Calculated properties

crystal; space group; system; theory; remark; volume [Å³/atom]; experiment
Al2CuMn; P4/mmm, No. 123; -; DFT-r2SCAN; -; 13.3; -
PtCo2FeN; P4/mmm, No. 123; +2% biaxial strain in the (001) plane; DFT (LDA); -; 10.7; -
zinc blende beryllium selenide; -; -0.8% biaxial strain in the (110) plane; DFT-r2SCAN; -; 17.0; -
MnPbF6; Fm-3m, No. 225; -; DFT-r2SCAN; -; 18.9; -
Pb2NaK3O6; C2/m, No. 12; -; DFT-r2SCAN; -; 15.3; -
ordered PtSe0.5S1.5; C2/m, No. 12; -; r2SCAN+rVV10; -; 20.7; -
AlAg4Ca5; P4/mmm, No. 123; -; DFT-r2SCAN; -; 25.2; -
Rb2K2NaF5; C2/m, No. 12; -; DFT-PBEsol; -; 18.8; -
elemental sulfur (S); Cmcm, No. 63; -; BLYP+D3(BJ); doubtful: it relaxed to a cell whose proportions differ from the given one's by over 8%; 23.1; S (Fddd): volume = 25.52 Å³/atom (diffraction)
ordered GeS1.5Se0.5; P-3m1, No. 164; -; r2SCAN+D3(BJ); -; 20.5; -
SnIn2GeS4; P2/m, No. 10; -; MACE-MPA-0 (machine-learned potential); -; 23.0; -
PtHf3Se8; P1, No. 1; -; SevenNet-l3i5+D3(BJ) (machine-learned potential); -; 23.1; -